DFT results

## cubic barium chloride (BaCl2)
PET-OMAD-S (machine-learned potential) results
lowest zone-center optical phonon frequency (negative if imaginary): 122.8 1/cm
average linear thermal expansion coefficient at 300 K: 30.94 ×10⁻⁶ K⁻¹
Grüneisen parameter at 300 K: 2.345
isobaric heat capacity Cp at T = 300 K: 77.46 J/(mol K)
absolute entropy at 298.15 K: 128.07 J/(mol K)
lab value: BaCl2 (C23, Pnma): heat capacity 75.3 J/(mol K) (298 K); BaCl2 (Pnma): standard entropy 126 J/(mol K) (298.15 K)

## Li2CrO2F [#164]
harmonic phonons (r2SCAN+U, with PBEsol+U's Born charges) results
imaginary soft-mode frequency from r2SCAN with a Hubbard U correction (most negative value, 0 if none): 0 1/cm
maximum phonon frequency (r2SCAN+U): 699 1/cm
average phonon frequency (r2SCAN+U): 376 1/cm
ω_upper/ω_lower of the lowest-lying phonon gap (r2SCAN+U, 1 if none): 1
r2SCAN+U ZPE: 69.9 meV atom⁻¹
vibrational entropy at 298 K (r2SCAN+U): 92.4 J/(mol K)

## Si2N2O [Cmc21]
PET-OMAD-S (machine-learned potential) results
lowest zone-center optical phonon frequency (negative if imaginary): 179.7 1/cm
average linear thermal expansion coefficient at 300 K: 1.472 ×10⁻⁶ K⁻¹
Grüneisen parameter at 300 K: 0.280
isobaric heat capacity Cp at T = 300 K: 70.25 J/(mol K)
absolute entropy at 298.15 K: 54.80 J/(mol K)
lab value: linear thermal expansion coefficient 2.86 10⁻⁶/K (polycrystal, 100% dense, 293 to 473 K, differential dilatometry), standard entropy 44.26 J/(mol K) (sinoite, 298.15 K)

## manganosite (manganese monoxide) (MnO)
harmonic phonons (r2SCAN+U, with PBEsol+U's Born charges) results
ω_upper/ω_lower of the lowest-lying phonon gap (r2SCAN+U, 1 if none): 1
r2SCAN+U ZPE: 49.6 meV atom⁻¹
vibrational entropy at 298 K (r2SCAN+U): 46.0 J/(mol K)
harmonic lattice specific heat at T = 298 K at the r²SCAN+U level: 42.8 J/(mol K)
lab value: standard entropy 59.71 J/(mol K) (manganosite, 298 K), heat capacity 45.44 J/(mol K) (manganosite, 298 K)

## ZnCd3S4 [#215]
PET-OMAD-S (machine-learned potential) results
average linear thermal expansion coefficient at 300 K: 4.773 ×10⁻⁶ K⁻¹
Grüneisen parameter at 300 K: 0.555
isobaric heat capacity Cp at T = 300 K: 184.56 J/(mol K)
absolute entropy at 298.15 K: 275.68 J/(mol K)

## ZrTiTc [I4mm]
a learned potential, harmonic, at constant volume, on a structure that the potential relaxed and DFT didn't results
harmonic heat capacity at 298 K by a learned potential: 70.5 J/(mol K)

## HoIrGe2 [#71]
PBEsol, quasi-harmonic to first order, at constant pressure, with the electrons' part, if any results
isobaric heat capacity Cp at 300 K (PBEsol): 97.2 J/(mol K)

## Ba2AlSbO6 [#225]
PBEsol, harmonic results
top-to-bottom frequency ratio of the lowest-lying gap in the PBEsol phonon spectrum (1 when there is no gap): 1.05
PBEsol zero-point energy: 59.1 meV atom⁻¹
S_vib (298 K, PBEsol): 208 J/(mol K)
ω_tilt of the octahedra (PBEsol, negative if imaginary): 170 1/cm

## Al3BN4 [#215]
PBEsol results
average linear thermal expansion coefficient at 300 K: 3.417 ×10⁻⁶ K⁻¹
Grüneisen parameter at 300 K: 0.925
isobaric heat capacity Cp at T = 300 K: 114.64 J/(mol K)
absolute entropy at 298.15 K: 71.584 J/(mol K)

## Sr2Mn3O8 [#12]
PET-OMat, quasi-harmonic to first order, at constant pressure (on a structure that the potential relaxed and DFT didn't) results
constant-pressure heat capacity at 300 K from a machine-learning potential: 254 J/(mol K)

## YCuSi [#194]
PBEsol, quasi-harmonic to first order, at constant pressure, with the electrons' part, if any results
isobaric heat capacity Cp at 300 K (PBEsol): 70.8 J/(mol K)

## yttrium hexaboride (YB6) [#221]
r2SCAN, harmonic, at constant volume results
r²SCAN-calculated harmonic lattice heat capacity Cv at 298 K: 94.5 J/(mol K)

## rock-salt strontium sulphide (SrS) [#225]
PBEsol results
average linear thermal expansion coefficient at 300 K: 13.37 ×10⁻⁶ K⁻¹
Grüneisen parameter at 300 K: 1.449
isobaric heat capacity Cp at T = 300 K: 48.10 J/(mol K)
absolute entropy at 298.15 K: 67.94 J/(mol K)
lab value: linear thermal expansion coefficient 14 10⁻⁶/K (rock salt, 298 K), heat capacity 48.7 J/(mol K) (298.15 K, evaluated compilation), standard entropy 68.2 J/(mol K) (cubic, 298 K)

## BaCu2Se2 [#139]
r2SCAN, quasi-harmonic to first order, at constant pressure, with the electrons' part, if any results
heat capacity at constant pressure at 300 K (r2SCAN): 129.0 J/(mol K)

## NbCoSn [#216], element: Sn
PBEsol, harmonic results
top-to-bottom frequency ratio of the lowest-lying gap in the PBEsol phonon spectrum (1 when there is no gap): 1
PBEsol zero-point energy: 36.5 meV atom⁻¹
S_vib (298 K, PBEsol): 87.0 J/(mol K)
harmonic lattice specific heat at 298 K computed with the PBEsol functional: 69.0 J/(mol K)
average Sn vibrational frequency (PBEsol): 162 1/cm
one-dimensional root mean square displacement of tin atoms at 298 K (PBEsol): 0.063 Å

## arsenolite (As4O6) [Fd-3m]
r2SCAN+rVV10, harmonic results
upper-to-lower edge frequency ratio of the lowest phonon band gap (r2SCAN, 1 if no gap): 1.69
zero-point energy (ZPE) calculated with r2SCAN: 66.8 meV atom⁻¹
entropy of lattice vibrations at 298 K at the r2SCAN level: 212 J/(mol K)
lab value: standard entropy 214.2 J/(mol K) (cubic, 298 K)